## Mg2InAsN4 (Pmn21)
vdW-DF-cx results
energy of formation: -0.58 eV/atom

## Cs3AcTh2Te6 (C2/m)
r2SCAN+rVV10 results
field gradient Vzz (Ac): 4.88 ×10²¹ V/m²
field gradient's asymmetry (Ac): 0.14
field gradient Vzz (Th): -1.46 ×10²¹ V/m²
field gradient's asymmetry (Th): 0.29
quadrupole coupling size (Th): 110 MHz
highest NQR line (Th): 32.5 MHz

## Ca2Rh3PtSn4 (P-4m2)
r2SCAN results
remark: metallic, and in good metals electrons carry most of the heat
bulk over shear modulus: 4.72
longitudinal sound speed: 4.04 km/s
transverse sound speed: 1.64 km/s
mean sound speed: 1.86 km/s
Debye temperature: 199 K
minimum lattice thermal conductivity: 0.53 W/(m K)

## AuSn(10-10) on SrSnO3(010)
r2SCAN+rVV10 results
shortest distance across: 2.09 Å
interface dipole: 0.253 eV

## 1T-NbSe2, Ni_Nb defect, doped with 11.1% nickel
r2SCAN results
density of states within about 0.4 eV of the Fermi level: 0.503 states/eV per atom

## Pd2AgSn4 (R-3m), (10-11) surface, 11.2 Å film
HSE06 results
calculated band gap: 0.00 eV

## CsAgZrSeS2 (P21/m)
r2SCAN+rVV10 results
mean electron mass: 0.96 m_e

## pyrochlore Tm2Ru2O7
PBEsol+U results
highest polar longitudinal frequency: 703 cm-1

## ZrCu3Zn9 (C2/m)
r2SCAN results
wavelength (dip in reflectance): 430 nm
reflectance (dip in reflectance): 51 %

## Cu3VSe4 (P-43m)
DD-r2SCANH with spin-orbit coupling results
calculated band gap: 1.73 eV

## rutile SnO2 (P42/mnm), (100)-plane biaxial strain: +0.75%
QSGW results
calculated band gap: 3.82 eV
experiment: unstrained SnO2 (tetragonal, P42/mnm): band gap = 3.6 eV

## Y3ZnAl (Cmcm)
r2SCAN results
net moment: 0.00 μB/atom

## rhombohedral S (R-3), P = 0.5 GPa
rVV10 results
volume: 22.5 Å³/atom
experiment: S (R-3) at ambient pressure: volume = 23.56 Å³/atom (183 K, diffraction)

## Li3Fe5O8 (P21/m), ion: Li, by: vacancy, directions: 1
a learned potential (on structures that it relaxed and DFT didn't) results
migration barrier for Li by vacancies along the easiest path, by a learned potential: 0.24 eV

## PtSSe/PbFI bilayer
r2SCAN+rVV10 results
binding energy: 11.69 meV/Å²
spacing: 3.631 Å
interface dipole: 0.125 eV

## montebrasite (LiAl(PO4)(OH))
PBEsol results
energy of formation: -2.43 eV/atom

## SrAg(SO4)2 (P-1)
r2SCAN results
hole mass (at 16° from the normal to the bc plane): 5.3 m_e
hole mass (at 16° from [11−1]): 6.3 m_e
hole mass (at 5° from [111]): 15 m_e

## epsilon-HfH2
r2SCAN + SOC results
remark: The undoped crystal's own electrons and holes change the coefficient by 10 μV/K or more up to 10²¹ per cm³ at 300 K, up to 10²¹ at 600 K and up to 10²¹ at 900 K, and the second set's often at heavier doping and lower temperature too. Those values, of which some even have their sign reversed, hang on the overlap, and on giving electrons and holes the same relaxation time. r2SCAN can close a real gap. HSE06 gives these bands no gap
undoped conductivity over relaxation time (300 K): 250 ×10¹⁸ per Ω m s
undoped conductivity over relaxation time (600 K): 260 ×10¹⁸ per Ω m s
undoped conductivity over relaxation time (900 K): 260 ×10¹⁸ per Ω m s

## SnGe (P3m1)
r2SCAN results
lattice constant a: 4.337 Å
lattice constant c: 10.70 Å
density: 5.467 g/cm³
mean distance to the nearest neighbour: 2.633 Å

## RbGeAt3 (P21/m)
r2SCAN+rVV10 results
mean Bader basin volume (Rb): 30.7 Å³
mean Bader basin volume (Ge): 24.8 Å³
mean Bader basin volume (At): 53.9 Å³

## wurtzite ZnO (P63mc), Ag_Zn-N_O pair
HSE06 results
remark: at or just beyond a band edge in HSE06
transition level above valence band (-1/-2): 2.73 eV
transition level below conduction band (-1/-2): -0.20 eV

## BiGa2CrO6 (C2/c)
r2SCAN + SOC results
orbital moments (spins along b, Cr): -0.036 μB

## Sn2BiSbSe5(010) (Cm), 8.8 Å thick film
r2SCAN results
surface ionization energy: 4.71 eV

## BaPd2Sn (Pmmn)
r2SCAN results
mean Bader charge (Ba): 1.31 e
mean Bader charge (Pd): -0.70 e
mean Bader charge (Sn): 0.09 e